First-principles data

At the DFT-r2SCAN level, Sr₂Cu₂Ga₃ intermetallic (#12) shows an interband ε2 (0.5 eV) of 50, an interband ε2 (0.75 eV) of 43, an interband ε2 (1 eV) of 35, an interband ε2 (1.25 eV) of 24, an interband ε2 (1.5 eV) of 16 and an interband ε2 (2 eV) of 12.

At the DFT-r2SCAN level, Cs2CaCu3F12 (R-3m) shows a plasma frequency of 1.23 eV, a rms Fermi velocity of 1.88 ×10⁵ m/s, a resistivity times mean free path of 79.4 ×10⁻¹⁶ Ω m², a lowest plasma frequency of 0.05 eV, a highest plasma frequency of 1.51 eV and a resistivity times mean free path along best axis of 53.0 ×10⁻¹⁶ Ω m².

According to PET-OMat-S (machine-learned potential), Sr₂PtAuN (strontium platinum gold nitride) (#123) has a lowest optical phonon at the zone centre (negative if imaginary) of 34.80 cm⁻¹.

At the r2SCAN with hybrid band edges level, the amorphous Ta₀.₇La₀.₃O₂.₂/4H-SiC insulator-semiconductor interface (remark: a learned potential made the glass; this method failed a lab check: barrier for electrons) shows an electron barrier of 0.494 eV.

At the r2SCAN+rVV10 level, RbCrTe₂ (rubidium chromium telluride) (#164) shows an energy above hull of 0.0 meV/atom, a cohesive energy of 3.19 eV/atom, a density of 5.32 g/cm³ and a formation energy with spin-orbit coupling of -0.788 eV/atom.

At the revTPSS level, Heusler Ni2HfAl (Fm-3m) shows an energy of formation of -0.62 eV per atom. When it is measured, the formation enthalpy is -232.8 kJ/mol, or -0.6032 eV/atom (high-temperature direct synthesis calorimetry).

At the r2SCAN + SOC level, mobile electrons in LiLaO₂ (lithium lanthanum oxide) (#14) shows a Seebeck coefficient at 600 K (doping 1e+18 per cm³) of -728 μV/K, a Seebeck coefficient at 600 K (doping 1e+19 per cm³) of -530 μV/K, a Seebeck coefficient at 600 K (doping 1e+20 per cm³) of -335 μV/K and a Seebeck coefficient at 600 K (doping 1e+21 per cm³) of -162 μV/K.

According to r2SCAN-L, Nb₆W₅Ni intermetallic (#71) has a density of states within about 0.4 eV of the Fermi level of 0.761 states/eV per atom.

At the r2SCAN+rVV10 level, HgAl₂Te₃Se (#1) shows an energy above hull of 19 meV/atom, a cohesive energy of 3.17 eV/atom, a density of 5.56 g/cm³ and a formation energy with spin-orbit coupling of -0.535 eV/atom.

According to DFT-r2SCAN, a (32̄1̄2)-oriented surface of Ir₄SnSb₃ (iridium tin antimonide) (#146) has a surface energy of 0.78 J/m².

At the DFT-r2SCAN level, TaRh₂Zn intermetallic (#225) shows an interband ε2 (0.5 eV) of 15, an interband ε2 (0.75 eV) of 34, an interband ε2 (1 eV) of 36, an interband ε2 (1.25 eV) of 27, an interband ε2 (1.5 eV) of 15 and an interband ε2 (2 eV) of 16.

At the r2SCAN+rVV10 level, ScAs₃Se₆ (#2) shows a net moment of 0.00 μB per atom.

According to DFT-r2SCAN, Ti₆TaAl₅ intermetallic (#65) has a bulk modulus of 127 GPa.

According to r2SCAN+rVV10, Cs₃Hf₂P₅S₁₈ (#9) has a computed least direct gap of 2.49 eV and a computed band gap with spin-orbit coupling of 2.46 eV.

According to r2SCAN+rVV10, tantalum disulfide (#42) has a site moments (Ta) of 0.31 μB.

According to DFT-r2SCAN, Ag₂Au₄In intermetallic (#139) has an electrons per atom (filled shells, In 5p) of 2.1 and a band centre from the Fermi level (filled shells, In 5p) of -3.74 eV.

At the r2SCAN+rVV10, against HSE06's band edges level, Sb on Te's site in LiCd8Be6AlTe16 (P-4) shows a defect's acceptor level, above the valence-band top of 0.77 eV, a defect's deepest level, from the nearer band edge of 0.77 eV, a peak energy of the acceptor's emission of 1.30 eV and a defect's classical barrier to capture of 1.74 eV.

At the r2SCAN+rVV10 level, C₁₀H₈O₂ (#2) shows an electron density of states mass of 10 m_e, an effective density of conduction states at 300 K of 7.9e+20 per cm³, a distance to the next conduction band of 0.01 eV, a hole mass of 8.8 m_e, a hole density of states mass of 6.5 m_e and an effective density of valence states at 300 K of 4.1e+20 per cm³.

At the DFT-r2SCAN level, V₄W₅ intermetallic (#12) shows an energy of formation of -0.09 eV per atom.

At the DFT-r2SCAN level, Y₃Ir₂Si₂ (yttrium iridium silicide) (#63) shows a field gradient Vzz (Si) of -2.62 ×10²¹ V/m² and a field gradient's asymmetry (Si) of 0.48.

At the DFT-r2SCAN level, Mo₃OS₃ (#148) shows an energy of formation of -0.90 eV per atom.

At the DFT-r2SCAN level, Y₆ScAl₂ intermetallic (#12) shows a states at the Fermi level of 0.75 per eV per atom.

At the DFT-r2SCAN level, Ti₃RuSe₆ (titanium ruthenium selenide) (#148) shows a nearest neighbours (Ru–Se) of 2.52 Å and a nearest neighbours (Ti–Se) of 2.56 Å.

According to DFT-r2SCAN, nalipoite (NaLi₂PO₄) has a distance to the next valence band of 0.00 eV.